DFT results

According to r2SCAN, Ir2RhZr (space group P4/mmm) has a bulk modulus of 270 GPa.

According to r2SCAN+rVV10, rubidium pentasulfide (space group P212121) (remark: without LO-TO splitting) has a highest zone-center phonon of 505 cm-1.

According to r2SCAN, the (101) surface of Ba3Y2O6 (space group I4/mmm) (ending in O over Y) has a surface energy of 0.7 J/m2.

According to r2SCAN+D3, hexagonal perovskite Nb4Ba5O15 has a formation energy of -3.2 eV/atom.

According to DD-RSH-CAM, v(Ba) in SnTiBa2O6 (space group Fm-3m) has a transition level above valence band (-1/-2) of 1.47 eV and a transition level below conduction band (-1/-2) of 4.11 eV.

At the r2SCAN+rVV10 with HSE06 band edges level, orthorhombic Bi2O2S(011) on cubic Ge(100) shows a valence offset (film less substrate) of -1.76 eV and a conduction offset (film less substrate) of -1.10 eV.

According to PBEsol, Ru2YSi2 (space group I4/mmm) has a bulk modulus of 163 GPa.

According to r2SCAN, alpha-lithium nitride has a highest mode slope of 20.6 cm-1/GPa, a highest mode Gruneisen parameter of 1.70, a least Gruneisen parameter of modes from 50 cm-1 of -0.22 and a bulk modulus of 56 GPa.

According to r2SCAN, Sn2ZnBeAs4 (space group I-4) has a bulk modulus of 65 GPa.

At the r2SCAN level, LaMgCuZn (space group F-43m) shows a bulk modulus of 60 GPa.

According to HSE06 with r2SCAN's spin-orbit shift, Mg(OH)2 on PtSeS has a computed lower sheet's gap of 2.11 eV and a computed upper sheet's gap of 4.69 eV.

At the r2SCAN+SOC level, hole carriers in NdRbTe2 (space group R-3m) shows a Seebeck coefficient at 300 K (doping 1e+18 per cm³) of 402 μV/K, a Seebeck coefficient at 300 K (doping 1e+19 per cm³) of 214 μV/K, a Seebeck coefficient at 300 K (doping 1e+20 per cm³) of 79 μV/K and a Seebeck coefficient at 300 K (doping 1e+21 per cm³) of 26 μV/K.

According to r2SCAN, TiLaSi3 (space group P63/mmc) has a states at the Fermi level of 0.28 per eV per atom.

At the r2SCAN level, In3AuLa3Ge2 (space group P-62m) shows a colour CIELAB (L*) of 79, a colour CIELAB (a*) of 2, a colour CIELAB (b*) of -2 and a colour CIELAB (C*) of 3.

According to r2SCAN, the 119Sn Mössbauer spectrum of Na2MgSn (space group P63/mmc) has an isomer shift against CaSnO3 or SnO2 (Sn) of 1.82 mm/s, a quadrupole splitting (Sn) of -0.39 mm/s, a field gradient Vzz (Sn) of 4.76 ×10²¹ V/m² and a field gradient's asymmetry (Sn) of 0.00.

At the r2SCAN+U level, MoSrF7 (space group P21) shows a magnetic moment of 0.1 μB/atom.

At the r2SCAN level, IrMnLaGe2 (space group I-4m2) shows a states at the Fermi level of 0.40 per eV per atom.

At the r2SCAN+rVV10 level, amorphous Si65H35 at 2.146 g/cm³ (remark: a learned potential made the glass; this method failed its lab check; its conductivities tend to be low) shows a Allen-Feldman thermal conductivity at 300 K of 0.553 W/(m K) and a thermal diffusivity at 300 K of 0.301 mm²/s.

According to r2SCAN, the FeAg2F6(110) surface (space group C2/m) (Ag termination above 2 F) has a surface energy of 0.5 J/m2.

According to r2SCAN+rVV10, Ba6TeS5 (space group C2/m) (300 K) has a lattice thermal conductivity within one 100 nm grain (a) of 1.9 W/(m K), a lattice thermal conductivity within one 100 nm grain (b) of 1.6 W/(m K) and a lattice thermal conductivity within one 100 nm grain (c) of 1.9 W/(m K).

At the PBEsol+SOC level, Sc3As2Te (space group P63/mmc) shows a resistivity at 300 K of 20 μΩ cm.

According to r2SCAN, Ac3Pt4Si2 (space group C2/m) has a reflectance (450 nm) of 42 %, a reflectance (550 nm) of 52 %, a reflectance (633 nm) of 58 % and a reflectance (650 nm) of 59 %.

At the r2SCAN+rVV10 level, tetragonal Ti2N(111) on top of face-centered cubic Au(100) shows a work of separation of 3.75 J/m², a shortest distance across of 2.42 Å and a contact potential of -0.887 eV.

According to LDA, Al2NiRu (space group Fm-3m) has a density of states within about 0.2 eV of the Fermi level of 0.391 states/eV per atom and a mean Fermi velocity of 4.630 10⁵ m/s.

At the r2SCAN level, Zn8Mn (space group I4/mmm) shows a density of 7.58 g/cm³.

According to PBEsol, the cesium ozonide(001) surface (space group P21/c) (3.9 Å thin film) has a surface energy of 0.1 J/m2.

At the HSE06 level, the cubic perovskite cesium germanium tribromide(310) surface (half a layer of CsGeBr termination above 2 Br, from the bulk band edges) shows a surface ionization energy of 4.2 eV.

At the r2SCAN+D3(BJ)-ATM level, RhClBr2 (space group C2/m) shows a mean electronic relative permittivity of 5.598 and a long-wavelength refractive index (mean over directions) of 2.366.

At the HSE06 level, corundum-type Ta2Mg4O9 (space group P-3c1) (-1.5% (0001) biaxial strain) shows a volume of 11 Å³/atom. Measurements on unstrained Ta2Mg4O9 (P-3c1) find a volume of 10.82 Å³/atom (diffraction).

At the PBEsol level, ZnMo (space group I4/mmm) (+1% (100) biaxial strain) shows a volume of 15 Å³/atom.

At the HSE06 level, Cd(In) in In2Sc3Te6 (space group C2/m) (sublattice concentration 1/6) shows a density of states within about 0.4 eV of the Fermi level of 0.179 states/eV per atom.

At the PET-OMat-S (machine-learned potential) level, ZnRh4Ge2 (space group P4/mmm) shows a bulk modulus of 183 GPa.